First-principles data

At the HSE06 level, sodium aluminate in I$\bar{4}$2d shows a calculated E$_{gap}$ of 5.89 eV.
At the r²SCAN level, B$_{4}$Li$_{3}$N$_{5}$ in Cm shows a density of 2.10 g/cm³ and a cohesive energy E$_{c}$ of 5.47 eV/atom.
According to GGA-PBEsol, WC-type molybdenum phosphide (ε_[0001] = +0.8%, uniaxial) has an e-ph resistivity at room temperature (I ∥ ab) of 11.67 uOhm cm, a phonon resistivity ρ$_{ph}$ parallel to c at room temperature of 8.460 uOhm cm, an electron-phonon coupling constant λ of 0.271 and an electronic mean free path ℓ at room temperature of 11.10 nm.
At the GGA-PBE level, InN$_{7}$Sc$_{3}$Y$_{3}$ in R3m (ε_[0001] = +3%, uniaxial) shows a strain averaged over the two transverse directions of -0.516 %.
According to r²SCAN, the (100) surface of GeSi2C2Sn in I-4m2 (3.5 Å film) has a conduction band minimum below the vacuum level of 3.60 eV.
At the r2SCAN+D3(BJ) level, a sheet of InGaSeTe in R3m (2 layers) shows a cleavage energy E$_{cl}$ of 0.27 J/m².
At the r2SCAN+rVV10 level, CsCuS$_{3}$Te in P2$_{1}$3 shows a cell volume per atom of 31.1 Å³/atom.
According to r2SCAN+rVV10, As$_{4}$CdMg$_{3}$Sr$_{2}$ in P3m1 has a cell volume per atom of 24.9 Å³/atom.
According to r²SCAN, LaIr2B2C in I4/mmm has a density of 11.74 g/cm³, an energy relative to competing phases of 68 meV per atom, a cohesive energy E$_{c}$ of 7.00 eV/atom and a DOS(E$_{F}$) of 0.37 per eV per atom.
According to PET-OMAD-S (machine-learned potential), AgCa$_{3}$ in Pm$\bar{3}$m has a formation enthalpy of -0.02 eV/atom.
According to GGA-PBE, CuZn in Pmma (cell parameters taken from AlCu) has a density of states N(E) averaged over approximately E$_{F}$ ± 0.2 eV of 0.297 states/eV per atom.
According to r2SCAN+rVV10 fit to orders, Cs$_{10}$Fe$_{2}$O$_{3}$Se$_{5}$ in P$\bar{3}$m1 (transition: Néel) has a Curie-Weiss temperature from energy mapping of -2012 K, a width of the magnon spectrum from mapping the energies of magnetic orders onto a spin model of 185 meV and a magnon speed from a fit to the energies of magnetic configurations of 68.5 km/s.
At the RPBE level, cubic strontium fluoride shows a cell volume per atom of 17.8 Å³/atom. Measurements on it find a volume of 15.54 Å³/atom (diffraction).
According to GGA-PBE, Cs2HgSe in Fm-3m has a density of 5.39 g/cm³, an energy relative to competing phases of 45 meV per atom and a cohesive energy E$_{c}$ of 1.84 eV/atom.
According to HSE06, wurtzite boron phosphide in P6$_{3}$mc has a calculated smallest valence-to-conduction band gap at the same k-point of 3.639 eV. Experiment gives BP (F-43m) a smallest direct gap of 4.25 eV (film, photo- and electroreflectance).
According to r²SCAN, Ga$_{4}$O$_{7}$Rb$_{2}$ in P$\bar{1}$ has a density of 4.46 g/cm³, an energy relative to competing phases of 30 meV per atom and a cohesive energy E$_{c}$ of 4.49 eV/atom.
According to PET-OMAD-S (machine-learned potential), rock-salt hafnium nitride (under biaxial strain of -2.4% in the (110) plane) has a strain energy per atom of 21.41 meV per atom and an average in-plane stress (tensile positive) of -13.02 GPa.
According to PBEsol+DMFT at 600 K with a fixed double counting, CoFeS4 in P21/c (double counting: fixed, kelvin: 600) has a magnetic-ion contribution to the states at the poorer edge of the DMFT gap (0 if there is no gap or a wide band sets it) of 0.0 %.
According to GGA-PBE, Br$_{3}$GeTl in R$\bar{3}$ has a formation enthalpy of -0.71 eV/atom.
At the vdW-DF-cx level, ThTe3 in P21/m shows a cell volume per atom of 34.2 Å³/atom.
At the PET-OMat-S+D3(BJ) (machine-learned potential) level, a nanosheet of Ge$_{5}$P$_{6}$Si in Cm (2 ML) shows a cleavage energy E$_{cl}$ of 0.42 J/m².
According to r2SCAN+rVV10, AsKLi$_{2}$ in Pmmn has a cell volume per atom of 22.9 Å³/atom.
According to r²SCAN, Sb$_{2}$SiV$_{4}$ in I4/mcm has a cell volume per atom of 16.9 Å³/atom.
According to r2SCAN+rVV10, LiF·2H$_{2}$O in P4$_{1}$2$_{1}$2 has a magnetization M of 0.00 Bohr magnetons per atom.